Compound, Symmetry, Method, Result, observed
orthorhombic-I HfO2, Pbca, r2SCAN, average linear thermal expansivity at T = 300 K 5.7 ×10⁻⁶ K⁻¹; mean α_L (300–1000 K) 6.9 ×10⁻⁶ K⁻¹; fully quasi-harmonic thermal expansion coefficient at 300 K 5.9 ×10⁻⁶ K⁻¹; thermodynamic Gruneisen parameter (300 K) 1.43; (∂P/∂T)_V at 300 K 4.1 MPa/K; relative volume increase due to zero-point motion 0.60 % of volume, HfO2 (phase not stated): linear thermal expansion coefficient 6.45 10⁻⁶/K (293 to 1973 K)
orthorhombic VCrO4, -, r²SCAN+U, average linear thermal expansivity at T = 300 K 4.5 ×10⁻⁶ K⁻¹; mean α_L (300–1000 K) 5.9 ×10⁻⁶ K⁻¹; fully quasi-harmonic thermal expansion coefficient at 300 K 4.6 ×10⁻⁶ K⁻¹; thermodynamic Gruneisen parameter (300 K) 0.55; (∂P/∂T)_V at 300 K 1.4 MPa/K; relative volume increase due to zero-point motion 0.67 % of volume, -
rhombohedral BiYO3, R3c, r2SCAN, average linear thermal expansivity at T = 300 K 2.1 ×10⁻⁶ K⁻¹; mean α_L (300–1000 K) 1.6 ×10⁻⁶ K⁻¹; fully quasi-harmonic thermal expansion coefficient at 300 K 2.2 ×10⁻⁶ K⁻¹; thermodynamic Gruneisen parameter (300 K) 0.14; (∂P/∂T)_V at 300 K 0.30 MPa/K; relative volume increase due to zero-point motion -0.19 % of volume, -
TiAl3, I4/mmm, r2SCAN, average linear thermal expansivity at T = 300 K 10.3 ×10⁻⁶ K⁻¹; mean α_L (300–1000 K) 11.5 ×10⁻⁶ K⁻¹; fully quasi-harmonic thermal expansion coefficient at 300 K 10.8 ×10⁻⁶ K⁻¹; thermal expansivity due to electrons 0.1 ×10⁻⁶ K⁻¹; thermodynamic Gruneisen parameter (300 K) 1.50; (∂P/∂T)_V at 300 K 3.5 MPa/K, -
tetragonal BaO2, I4/mmm, r2SCAN, average linear thermal expansivity at T = 300 K 24.0 ×10⁻⁶ K⁻¹; thermodynamic Gruneisen parameter (300 K) 2.47; (∂P/∂T)_V at 300 K 5.3 MPa/K; relative volume increase due to zero-point motion 0.96 % of volume; mean atomic volume V_at (T = 300 K) 17.01 Å³/atom; density at 300 K 5.51 g/cm^3, "volume 16.33 Å³/atom (diffraction), density 5.43 g/cm³ (tetragonal)"
cubic RuMn2Si, F-43m, r2SCAN, average linear thermal expansivity at T = 300 K 13.6 ×10⁻⁶ K⁻¹; mean α_L (300–1000 K) 14.4 ×10⁻⁶ K⁻¹; fully quasi-harmonic thermal expansion coefficient at 300 K 14.4 ×10⁻⁶ K⁻¹; thermodynamic Gruneisen parameter (300 K) 1.96; (∂P/∂T)_V at 300 K 5.9 MPa/K; relative volume increase due to zero-point motion 0.63 % of volume, -
tetragonal Ni3P, I-4, r2SCAN, average linear thermal expansivity at T = 300 K 11.8 ×10⁻⁶ K⁻¹; mean α_L (300–1000 K) 12.8 ×10⁻⁶ K⁻¹; fully quasi-harmonic thermal expansion coefficient at 300 K 12.6 ×10⁻⁶ K⁻¹; thermal expansivity due to electrons 0.1 ×10⁻⁶ K⁻¹; thermodynamic Gruneisen parameter (300 K) 2.14; (∂P/∂T)_V at 300 K 7.6 MPa/K, linear thermal expansion coefficient 12.65 10⁻⁶/K (300 to 1073 K)
α-quartz SiO2, P3221, r2SCAN, average linear thermal expansivity at T = 300 K 8.1 ×10⁻⁶ K⁻¹; mean α_L (300–1000 K) 10.0 ×10⁻⁶ K⁻¹; fully quasi-harmonic thermal expansion coefficient at 300 K 8.2 ×10⁻⁶ K⁻¹; thermodynamic Gruneisen parameter (300 K) 0.48; (∂P/∂T)_V at 300 K 0.92 MPa/K; relative volume increase due to zero-point motion 0.97 % of volume, "linear thermal expansion coefficient 14 10⁻⁶/K (quartz, 293 to 473 K), Grüneisen parameter 0.7 (α, high-temperature limit, thermal expansion data)"
monoclinic V3S4, C2/m, r2SCAN, average linear thermal expansivity at T = 300 K 10.6 ×10⁻⁶ K⁻¹; mean α_L (300–1000 K) 11.7 ×10⁻⁶ K⁻¹; fully quasi-harmonic thermal expansion coefficient at 300 K 11.0 ×10⁻⁶ K⁻¹; thermal expansivity due to electrons 0.1 ×10⁻⁶ K⁻¹; thermodynamic Gruneisen parameter (300 K) 1.17; (∂P/∂T)_V at 300 K 2.6 MPa/K, -
SC16 GaAs, -, r2SCAN, average linear thermal expansivity at T = 300 K 8.7 ×10⁻⁶ K⁻¹; mean α_L (300–1000 K) 9.2 ×10⁻⁶ K⁻¹; fully quasi-harmonic thermal expansion coefficient at 300 K 9.0 ×10⁻⁶ K⁻¹; thermodynamic Gruneisen parameter (300 K) 0.96; (∂P/∂T)_V at 300 K 1.8 MPa/K; relative volume increase due to zero-point motion 0.40 % of volume, "GaAs (F-43m): linear thermal expansion coefficient 5.8 10⁻⁶/K (undoped), Grüneisen parameter 0.75 (high-temperature value, thermal expansion)"
cubic Mo2Hf, Fd-3m, r2SCAN, average linear thermal expansivity at T = 300 K 5.0 ×10⁻⁶ K⁻¹; mean α_L (300–1000 K) 5.3 ×10⁻⁶ K⁻¹; fully quasi-harmonic thermal expansion coefficient at 300 K 5.1 ×10⁻⁶ K⁻¹; thermodynamic Gruneisen parameter (300 K) 1.40; (∂P/∂T)_V at 300 K 3.1 MPa/K; relative volume increase due to zero-point motion 0.20 % of volume, -